At the PBEsol+DMFT level, Hf3TiC4 (Cmce) shows an electronic heat capacity coefficient γ of 4.640 mJ/(mol K²).
According to PBEsol+DMFT, tetragonal HfV$_{2}$In (P4/mmm, No. 123) (remark: not the ground state) has an electronic heat capacity coefficient γ of 32.412 mJ/(mol K²).
At the PBEsol+DMFT level, tetragonal HfNbCu (P4/nmm, No. 129) shows an electronic heat capacity coefficient γ of 6.093 mJ/(mol K²).
At the PBEsol+DMFT level, MoRu4Co3 (Cmm2) (at 3 GPa) shows an electronic heat capacity coefficient γ of 35.592 mJ/(mol K²).
At the PBEsol+DMFT level, CrP (P63/mmc) shows an electronic heat capacity coefficient γ of 4.562 mJ/(mol K²).
According to PBEsol+DMFT, monoclinic Ni$_{6}$CuAu (P2/m, No. 10) (1 + 1 superlattice) has an electronic heat capacity coefficient γ of 139.92 mJ/(mol K²).
According to PBEsol+DMFT, tetragonal ScNb$_{2}$Si$_{2}$ (P4/mbm, No. 127) has an electronic heat capacity coefficient γ of 5.355 mJ/(mol K²).
According to PBEsol+DMFT, Zr5Fe4Rh (P4/mmm) has an electronic heat capacity coefficient γ of 37.60 mJ/(mol K²).
According to PBEsol+DMFT, YFe4Si2 (P42/mnm) has an electronic heat capacity coefficient γ of 57.246 mJ/(mol K²).
At the PBEsol+DMFT level, tetragonal Zr$_{2}$VZn (P4/mmm, No. 123) shows an electronic heat capacity coefficient γ of 30.988 mJ/(mol K²).
At the PBEsol+DMFT level, trigonal RbMoSeO$_{6}$ (P312, No. 149) (+1% uniaxial strain along [11-20]) shows an electronic heat capacity coefficient γ of 5.283 mJ/(mol K²).
According to PBEsol+DMFT, the (100) surface plane of orthorhombic Cr$_{5}$Co (Cmmm, No. 65) (4.0 Å film) has an electronic heat capacity coefficient γ of 57.270 mJ/(mol K²).
At the PBEsol+DMFT level, rhombohedral Ir$_{3}$Co$_{4}$ (R3m, No. 160) shows an electronic heat capacity coefficient γ of 72.52 mJ/(mol K²).
According to PBEsol+DMFT, L12 TiIr3 (Pm-3m) (at 2 GPa) has an electronic heat capacity coefficient γ of 6.892 mJ/(mol K²).
According to PBEsol+DMFT, hexagonal Mg$_{2}$CrMoN$_{4}$ (P-6m2, No. 187) (1 + 1 superlattice) has an electronic heat capacity coefficient γ of 2.216 mJ/(mol K²).
At the PBEsol+DMFT level, the (100) surface of paramontroseite VO2 (Pnma) (4.6 Å film) shows an electronic heat capacity coefficient γ of 21.780 mJ/(mol K²).
At the PBEsol+DMFT level, B35 iron germanide (FeGe) (-1.5% uniaxial strain along [0001]) shows an electronic heat capacity coefficient γ of 47.20 mJ/(mol K²). In the lab, FeGe (P213) shows a Sommerfeld coefficient of 10.6 mJ/(mol K²) (at low temperatures, from the heat capacity, on single crystals).
According to PBEsol+DMFT, D019 MoIr$_{3}$ has an electronic heat capacity coefficient γ of 7.028 mJ/(mol K²).
At the PBEsol+DMFT level, tetragonal Ti$_{4}$FeAu$_{3}$ (P4/mmm, No. 123) shows an electronic heat capacity coefficient γ of 30.440 mJ/(mol K²).
According to PBEsol+DMFT, LaCo2Ga (P63/mmc) has an electronic heat capacity coefficient γ of 20.668 mJ/(mol K²).
At the PBEsol+DMFT level, orthorhombic Hf$_{4}$Zr$_{2}$VSb$_{2}$ (Amm2, No. 38) shows an electronic heat capacity coefficient γ of 17.199 mJ/(mol K²).
According to PBEsol+DMFT, PdCN2 (P63/mmc) has an electronic heat capacity coefficient γ of 3.716 mJ/(mol K²).
At the PBEsol+DMFT level, hexagonal CrB (chromium monoboride) (P6$_{3}$/mmc, No. 194) shows an electronic heat capacity coefficient γ of 4.138 mJ/(mol K²).
According to PBEsol+DMFT, cubic V$_{3}$PtN (Pm-3m, No. 221) has an electronic heat capacity coefficient γ of 17.270 mJ/(mol K²).